Calculated properties

We ran r2SCAN+rVV10 on CuI (P-3m1) and found that its specific heat c$_v$ at 298 K is 0.256 J/(g K). When GaPtRh$_6$ (No. 12) is calculated with DFT-r2SCAN, the modulus of rigidity (G) is 112 GPa, the elastic modulus is 294 GPa, the Poisson's coefficient ν is 0.31, the ρ is 13.1 g cm⁻³, the B is 261 GPa and the universal anisotropy is 0.38. We ran DFT-r2SCAN on N$_6$YZr$_4$ (No. 63) and found that its 4d-projected local density of states at the Fermi level per eV per yttrium atom is 0.077, its 4d-projected local density of states at the Fermi level per eV per zirconium atom is 0.22 and its 2p-projected local density of states at the Fermi level per eV per nitrogen atom is 0.034. We ran DFT-r2SCAN on Sr6PbO8 (Fm-3m) and found that its effective mass of electrons is 0.43 m_0. We ran DFT-HSE06 on AgNiSc$_2$ (No. 225) (remark: doubtful: it includes the strain energy of another functional's geometry) and found that its ΔE$_f$ is -0.33 eV per atom. When LiBaAgSiS4 (I-4) is calculated with DFT-HSE06, the theoretical bandgap energy is 3.00 eV. We ran DFT-r2SCAN on Al$_4$CaPt (No. 63) and found that its 3d-projected local density of states at the Fermi level per eV per calcium atom is 0.27, its 5d-projected local density of states at the Fermi level per eV per platinum atom is 0.13 and its 3p-projected local density of states at the Fermi level per eV per aluminum atom is 0.25. We ran r2SCAN+rVV10 on nickel disulfide (No. 166) and found that its S quadrupolar coupling magnitude is 1.78 MHz and its highest nuclear quadrupole resonance frequency of sulfur is 0.891 MHz. We ran DFT-HSE06 on the nitrogen-yttrium pair ($\mathrm{N_{O}}$–$\mathrm{Y_{Ge}}$) in quartz-type germanium dioxide (remark: N_O–Y_Ge can rearrange into a lower defect; the host may rearrange around N_O–Y_Ge(+1); Y_Ge can rearrange into a lower defect) and found that its E$_{bind}$ (isolated defects minus complex) for E$_F$ = E$_v$ + E$_g$/2 is 0.52 eV. We ran r2SCAN+U on GaNi$_2$O$_4$ (No. 227) and found that its vibrational Helmholtz free energy at 50 K is 64 meV per atom, its vibrational Helmholtz free energy at 100 K is 63 meV per atom, its vibrational Helmholtz free energy at 200 K is 56 meV per atom, its vibrational Helmholtz free energy at 298 K is 41 meV per atom, its vibrational Helmholtz free energy at 600 K is -42 meV per atom and its vibrational Helmholtz free energy at 1000 K is -208 meV per atom. When manganese tetraborate (No. 63) (double counting: following, bands: pbesol, kelvin: 600) is calculated with PBEsol+DMFT at 600 K with no U on the anions, the magnetic-ion share of the DMFT DOS at the gap edge where that share is smaller (0 if gapless or if a wide band sets the gap) is 58 %. We ran DFT-r2SCAN on Ca5Ag2Au2 (Cmce) and found that its silver 4d occupation number per atom is 9.9, its Ag 4d-band center vs. E$_F$ (occupied states) is -5.09 eV, its gold 5d occupation number per atom is 9.9 and its Au 5d-band center vs. E$_F$ (occupied states) is -4.89 eV. In the lab, Na2PdP2O7 (C2/c) shows a volume of 12.96 Å³/atom (diffraction). We ran DFT-r2SCAN on Na2PdP2O7 (C2/c) and found that its mean atomic volume is 12.9 Å^3/atom. We ran r2SCAN+rVV10 on amorphous Ta52Si28Hf20 oxide (remark: a learned potential made the glass; this method failed its lab check; its conductivities tend to be low) and found that its Allen-Feldman thermal conductivity at 300 K is 0.618 W/m-K and its α(300 K) is 0.295 mm²/s. We ran DFT-r2SCAN on AlAu$_2$Mg (No. 139) (remark: doubtful: the cell and its end members may not have kept one structure) and found that its Mg$_3$Al–Au$_3$Al mixing energy (I4/mmm endmembers as reference) is -370.4 meV per atom. We ran DFT-PBEsol on Li2InAlS4 (I-4) and found that its Debye temperature (elastic) is 310.7 K.